Task: estimate the DFT (r2SCAN) result for the 119Sn nuclear gamma resonance (NGR) spectrum of monoclinic IrPt3Sn4 (#10).
Answer: average Mössbauer isomer shift (IS) referenced to CaSnO3 or SnO2 1.70 mm/s

Q: What does r²SCAN0, of the electrons alone, at long wavelengths give for CaCdO2 (P4/mmm)?
A: The optical anisotropy Δn is 0.005 and the RI is 1.996.

Q: What does hybrid DFT (HSE06) give for cubic magnesium phosphide?
A: The calculated electronic band gap is 2.2 eV.
When it is measured, the band gap is 1.6 eV (approximate value).

Task: estimate the DFT (r2SCAN) result for tetragonal Ta2Nb2Rh (#139).
Answer: Ta–Rh nearest-neighbor distance 2.78 Å and minimum Nb–Nb interatomic distance 2.81 Å

Q: What does r²SCAN+rVV10 give for spinel Y2CdSe4 (at T = 600 K)?
A: The cubic anharmonic force as a percentage of the harmonic force at classical thermal displacements is 30, the percent of heat-carrying phonon scattering due to four-phonon processes is 23 and the Wigner coherence term as a percentage of total κ_L is 13.

Q: What does r²SCAN+rVV10 give for FrMgSb (P4/nmm)?
A: The calculated smallest direct gap is 1.21 eV, the calculated band-gap energy (incl. SOC) is 0.93 eV and the calculated lowest direct bandgap including spin-orbit interaction is 0.99 eV.

Q: What does r²SCAN+rVV10 give for TlIBr2 (R-3m)?
A: The CBM effective mass is 0.58 m_0.

Task: estimate the rMS-RPBEl result for As incorporated on the N sublattice (AsN) (next to 2 Nb and 3 Ta) in trigonal ordered Ta0.5Nb0.5N (#150) (1 out of 18).
Answer: density of states within about 0.4 eV of the Fermi energy 0.156 states/eV per atom

Q: What does DFT (r2SCAN) give for tetragonal RhIr4 (#87)?
A: The volume-normalized absorption cross section of a small nanosphere in water (400–700 nm) is 6.7 μm²/μm³ and the volume-normalized absorption cross section of a small nanosphere in water (700–1350 nm) is 1.8 μm²/μm³.

Task: estimate the r²SCAN+rVV10 result for amorphous Ti47La20Al18Nb15 oxide (remark: a learned potential made the glass).
Answer: mass density 4.484 g cm⁻³, Young modulus 102 GPa, mean coordination of the cations 5.87, avg. bond length 2.082 Å and energy of formation from the elements -3.34 eV per atom

Q: What does DFT (r2SCAN) give for rhombohedral TiVS3 (#148)?
A: The electric field gradient V_zz at Ti is -2.55 ×10²¹ V/m², the titanium electric field gradient (EFG) asymmetry parameter is 0.00, the Ti quadrupolar coupling constant C_Q (absolute value) is 15.2 MHz, the highest nuclear quadrupole resonance frequency of titanium is 3.26 MHz, the electric field gradient V_zz at V is 0.52 ×10²¹ V/m² and the vanadium electric field gradient (EFG) asymmetry parameter is 0.01.

Task: estimate the DFT (r2SCAN) result for hexagonal Zr3NiRhIrAl3 (#174).
Answer: Ni quadrupolar coupling constant C_Q (absolute value) 10.4 MHz, highest nuclear quadrupole resonance frequency of nickel 5.21 MHz, electric field gradient V_zz at Rh 17.7 ×10²¹ V/m², rhodium electric field gradient (EFG) asymmetry parameter 0.00, electric field gradient V_zz at Al 0.88 ×10²¹ V/m² and aluminum electric field gradient (EFG) asymmetry parameter 0.55

Task: estimate the DFT (r2SCAN) result for monoclinic MgCu2SiS2Se2 (#5).
Answer: average volume per atom 20 Å³ per atom

Q: What does DFT (r2SCAN) give for tetragonal Eu5Pb3 (#140)?
A: The Eu 5d orbital occupancy per atom is 1.4, the centre of gravity of the occupied Eu 5d states with respect to the Fermi energy is -1.73 eV, the Eu 4f orbital occupancy per atom is 6.8, the centre of gravity of the occupied Eu 4f states with respect to the Fermi energy is -0.30 eV, the Pb 6s orbital occupancy per atom is 1.4 and the centre of gravity of the occupied Pb 6s states with respect to the Fermi energy is -8.07 eV.

Task: estimate the RPA@r²SCAN result for B2 rhodium aluminide (#221).
Answer: formation energy -1.1 eV per atom
As measured, it has a formation enthalpy of -212.7 kJ/mol (powder, direct synthesis calorimetry).

Task: estimate the DFT (r2SCAN) result for rhombohedral KLu(SO4)2 (#148).
Answer: hole effective mass in the ab plane 6.2 m_0 and hole mass parallel to the c-axis 6.2 m_0

Task: estimate the DFT (r2SCAN) result for Ba2AgAu6Si (R-3m).
Answer: mean Bader charge on barium atoms 1.41 e, mean Bader charge on silver atoms -0.02 e, mean Bader charge on gold atoms -0.69 e and mean Bader charge on silicon atoms 1.32 e

Q: What does PBEsol+DMFT give for tetragonal Sr2Ti2O5 (#123)?
A: The calculated electronic band gap is 0.0 eV.

Task: estimate the DFT (r2SCAN) result for orthorhombic Ba4IrGa3 (#25) (remark: metallic, and in good metals electrons carry most of the heat).
Answer: ratio of bulk to shear moduli (K/G) 2.50, compressional wave velocity 2.63 km/s, transverse sound velocity 1.35 km/s, average elastic wave velocity v_m 1.51 km/s, characteristic Debye temperature Θ 139 K and glass limit of κ_lat 0.29 W m-1 K-1

Q: What does r²SCAN+rVV10 give for wurtzite mercuric telluride (#186)?
A: The net magnetic moment μ is 0.0 Bohr magnetons per atom.

Q: What does DFT (r2SCAN) give for monoclinic Ta6NbW3 (#11)?
A: The plasma energy ħω_p is 5.52 eV, the root mean square (RMS) electron velocity on the Fermi surface is 4.61 ×10⁵ m/s, the ρ_0λ product is 8.12 ×10⁻¹⁶ Ω m², the lowest plasma frequency ω_p is 5.16 eV, the largest principal plasma frequency is 5.70 eV and the resistivity × MFP along the best axis is 7.49 ×10⁻¹⁶ Ω m².

Q: What does DFT (r2SCAN) give for orthorhombic V4Fe2Si5 (#72)?
A: The mean phonon frequency ⟨ω⟩ for V atoms is 241 cm^-1, the mean phonon frequency ⟨ω⟩ for Fe atoms is 229 cm^-1 and the mean phonon frequency ⟨ω⟩ for Si atoms is 337 cm^-1.

Q: What does hybrid DFT (HSE06) give for cubic Ba2NiTeO6 (#225) (remark: with a line 80% as strong at 359 cm⁻¹)?
A: The wavenumber of the most intense infrared band calculated with HSE06 is 619 cm^-1.

Q: What does hybrid DFT (HSE06) give for Dy(NO3)3 (P21/c) (remark: 4f levels left out)?
A: The calculated smallest direct gap is 5.35 eV.

Task: estimate the DFT (r2SCAN) result for cubic FeCo3 (#221).
Answer: real part of the dielectric function at 633 nm -10 and ε_2 at 633 nm 23

Task: estimate the hybrid DFT (HSE06) result for tetragonal TaFe4Al3 (#123).
Answer: net magnetic moment μ 0.9 Bohr magnetons per atom

Task: estimate the r²SCAN shifted to the HSE06 gap result for AuRhF6 (R-3).
Answer: n_∞ 3.06, ε_inf 9.34, optical constant n at 589 nm 1.24, birefringence Δn at long wavelengths 0.355, birefringence (λ = 589 nm) 0.309 and direct absorption onset at α = 1 μm⁻¹ 1.48 eV

Q: What does hybrid DFT (HSE06) give for monoclinic C7H13Cl2N3O2 (#4)?
A: The calculated electronic band gap is 5.6 eV.

Q: What does DFT (r2SCAN) give for rhombohedral Zr3Hg2CN (#160)?
A: The formation energy is -1.0 eV per atom.

Q: What does hybrid DFT (HSE06) give for a (102)-oriented surface of tetragonal Cu3In3SiSe8 (#81) (outermost layer Se, subsurface Cu and In2Se3, from the bulk band edges)?
A: The surface electron affinity (EA) is 4.7 eV.

Q: What does hybrid DFT (HSE06) give for rhombohedral ordered PbSe0.8Te0.2 (#166) (+2% (0001) biaxial strain, out-of-plane dimension fixed)?
A: The lowest zone-center optical phonon frequency (negative if imaginary) is -39.14 cm^-1.

Q: What does HSE06 + SOC give for conduction-band electrons in tetragonal bismuth oxytelluride (Bi2O2Te) (#139)?
A: The Seebeck coefficient at room temperature and a carrier concentration of 1e+18 cm⁻³ is -19 uV/K, the Seebeck coefficient at room temperature and a carrier concentration of 1e+19 cm⁻³ is -108 uV/K and the Seebeck coefficient at room temperature and a carrier concentration of 1e+20 cm⁻³ is -63 uV/K.